## B-type holmia
HSE06 results
remark: 4f moments left out
magnetic moment: 0.00 Bohr magnetons per atom

## CsZnIrF$_6$ [Imma, no. 74]
r2SCAN results
magnetic moment: 0.00 Bohr magnetons per atom

## FePO$_4$ (iron(III) phosphate) [I$\bar{4}$, no. 82]
r2SCAN+U results
E$_{form}$: -2.17 eV/atom
experimental value: FePO4 (phase not stated): formation enthalpy = -299.6 kcal/mol, or -2.165 eV/atom (298 K)

## rock-salt barium monotelluride [Fm$\bar{3}$m, no. 225]
PBEsol results
bulk elastic modulus: 32 GPa
experimental value: bulk modulus = 29.4 GPa